At the DFT (PBEsol) level, MgAl2SnO6 in R3 (+1% biaxial strain in the (0001) plane) shows a theoretical band gap of 3.14 eV.

According to HSE06 hybrid DFT, Ti3Fe4Ge2Si2 in Immm has a theoretical band gap of 0.00 eV.

According to r2SCAN meta-GGA, tetragonal Sr2ScRuO6 in P4/mmm (33% unlike-species pairs, P4/mmm ordering) has a theoretical band gap of 0.00 eV.

According to HSE06 hybrid DFT, tetragonal Cu2FeI4 in I-42m has a theoretical band gap of 2.48 eV.

At the PBEsol+DMFT level, Ti3Rh6Fe2Ni in C2/m shows a theoretical band gap of 0.00 eV.

According to HSE06 hybrid DFT, monoclinic Sr3Os2O10 in C2/m has a theoretical band gap of 1.36 eV.

According to HSE06 hybrid DFT, monoclinic Ru2SeS3 in P21 has a theoretical band gap of 1.49 eV.

According to DFT (PBEsol), Fr2AsIBr4 in I4mm has a theoretical band gap of 2.36 eV.

According to r2SCAN meta-GGA, hexagonal Y2TiLi6 in P6/mmm has a theoretical band gap of 0.00 eV.

At the B1WC level, monoclinic InAuI2 in C2/m (ε_[100] = +0.5%, uniaxial) shows a theoretical band gap of 1.11 eV.

According to HSE06 hybrid DFT, orthorhombic ZrSe2Cl12 in Fdd2 has a theoretical band gap of 4.08 eV.

According to r2SCAN meta-GGA, MgMnV(PO4)2F2 in P-1 has a theoretical band gap of 0.00 eV.

According to DFT-LDA, zinc-blende InSb in F-43m (at 1 GPa) has a theoretical band gap of 0.00 eV. Experimentally, InSb (sphalerite, F-43m) at ambient pressure has a band gap of 0.17 eV (300 K, direct).

According to HSE06 hybrid DFT, monoclinic Si2TeSe3 in Cm has a theoretical band gap of 2.05 eV.

According to HSE06 hybrid DFT, rhombohedral CaNbF6 in R-3m has a theoretical band gap of 2.24 eV.

At the optB88-vdW level, orthorhombic HfSi2GeO8 in Cmm2 shows a theoretical band gap of 2.44 eV.

According to HSE06 hybrid DFT, cubic MgS in Pm-3n has a theoretical band gap of 4.09 eV.

At the HSE06 hybrid DFT level, rhombohedral CuFeO2 shows a theoretical band gap of 1.69 eV. Experiment gives CuFeO2 (R-3m) a band gap of 1.5 eV (delafossite).

According to HSE06 hybrid DFT, orthorhombic Cs2AuCl in Cmcm has a theoretical band gap of 0.88 eV.

According to HSE06 hybrid DFT, orthorhombic LaYS3 in Pnma has a theoretical band gap of 3.26 eV. Experimentally, LaYS3 (P21/m) has a band gap of 2.0 eV (at an unstated temperature).

At the HSE06 hybrid DFT level, full-Heusler MnCo2Si (biaxially strained by +1.5% in the (110) plane) shows a theoretical band gap of 0.00 eV. When unstrained MnCo2Si (full-Heusler, Fm-3m) is measured, the band gap is 0 eV (metallic, no gap).

According to DFT (PBEsol), rhombohedral Mg2InVO6 in R3 has a theoretical band gap of 1.77 eV.

According to HSE06 hybrid DFT, tetragonal AgMnSeF2 in P4/mmm has a theoretical band gap of 0.00 eV.

According to HSE06 hybrid DFT, rhombohedral In2Al5As6Sb in R3m (biaxially strained by -0.75% in the (0001) plane) has a theoretical band gap of 0.37 eV.